First-principles data

| Formula | Symmetry | Case | Functional | Remark | Result | expt. |
|---|---|---|---|---|---|---|
| orthorhombic Ba6Au5Sb | No. 71 | - | r²SCAN | - | reflectivity (450 nm) 30 %; reflectivity (550 nm) 43 %; reflectivity (633 nm) 45 %; reflectivity (650 nm) 47 % | - |
| orthorhombic strontium selenate | No. 63 | - | r²SCAN | - | rate of change of the band gap with pressure 32.8 meV/GPa; calculated band gap volume deformation potential -1.70 eV; calculated derivative of the smallest direct gap with respect to ln V -2.17 eV; bulk modulus 51.8 GPa | - |
| monoclinic Tl3P11 | No. 8 | - | r2SCAN+rVV10 | - | valence-band separation Ev1 − Ev2 0.88 eV | - |
| C15 ZrZn2 | Fd-3m | - | PBE+D3 | - | volume 16.1 Å3/atom | volume = 16.86 Å³/atom (diffraction) |
| triclinic P2TeO7 | No. 2 | at 600 K | r2SCAN+rVV10 | - | κL along a 1.5 W/(m·K); phonon thermal conductivity along b 1.7 W/(m·K); lattice part of the thermal conductivity along c 1.3 W/(m·K) | - |
| mullite-type BiMn2O5 | - | - | HSE06, corrected for spin-orbit coupling | - | formation enthalpy -1.55 eV/atom | - |
| orthorhombic Co5Cu | No. 38 | - | r²SCAN | - | orbital-resolved DOS at EF for Co 3d (eV⁻¹ per Co atom) 0.67; orbital-resolved DOS at EF for Cu 3d (eV⁻¹ per Cu atom) 0.11 | - |
| Mg(HF)2(AsF6)2 | P-1 | - | r2SCAN+rVV10 | - | energy above the convex hull 7 meV atom⁻¹; cohesive energy 3.74 eV/atom; ρ 3.28 g/cm³ | - |
| tetragonal Li2AuSn2(101) | No. 141 | terminated by Sn over Li | r²SCAN | - | surface energy σ 0.81 J/m² | - |
| rhombohedral BaSb2Te4 | No. 166 | - | HSEsol | - | magnetic moment per atom 0.00 μB per atom | - |
| monoclinic TaAsO4 | No. 7 | - | r2SCAN shifted to the HSE06 gap | - | optical absorption edge at 1 μm⁻¹ (direct transitions only) 4.11 eV; calculated E_onset − Eg 0.19 eV; optical absorption edge at 10 μm⁻¹ (direct transitions only) 4.54 eV; direct-transition absorption coefficient α(589 nm) 0.00 per μm; ideal solar cell efficiency for a 0.5 μm thick absorber with direct absorption only 0.0 % | - |
| Ag2AlBSe4 | I-4 | (100) surface, 14.4 Å film | mBEEF | doubtful: it includes the strain energy of another functional's geometry | surface energy σ 0.57 J/m² | - |
| triclinic Ba3(VO)2(PO4)4 | No. 2 | - | r²SCAN | - | Ba-projected ⟨ωph⟩ 88 cm-1; V-projected ⟨ωph⟩ 363 cm-1; P-projected ⟨ωph⟩ 630 cm-1; O-projected ⟨ωph⟩ 491 cm-1 | - |
| tetragonal Li2TlAsS4 | No. 121 | - | LDA | - | shear modulus (VRH average) 14.29 GPa; Young's modulus (Voigt–Reuss–Hill average) 37.95 GPa; elastic stiffness coefficient c11 71.27 GPa; elastic stiffness coefficient c12 38.86 GPa; elastic stiffness coefficient c13 21.81 GPa | - |
| orthorhombic K2ZnSe2 | No. 72 | - | r2SCAN+rVV10 | - | lattice thermal conductivity along the a axis at 300 K from the Boltzmann transport equation with r2SCAN 1.25 W/(m·K); lattice thermal conductivity along the b axis at 300 K (BTE, r2SCAN) 1.00 W/(m·K); lattice contribution to the c-axis thermal conductivity at 300 K from Boltzmann transport theory at the r2SCAN level 1.94 W/(m·K); κ-weighted median phonon MFP (r2SCAN, BTE, 300 K) 16.8 nm; r2SCAN-BTE orientationally averaged lattice thermal conductivity at 300 K in the isotopically pure limit 1.41 W/(m·K); relative weight of four-phonon processes in the scattering of heat-conducting phonons at 300 K (r2SCAN Boltzmann transport) 10.0 % | - |
| tetragonal Hf2MnCoIr2Al2 | No. 115 | - | r²SCAN | - | B0 175 GPa | - |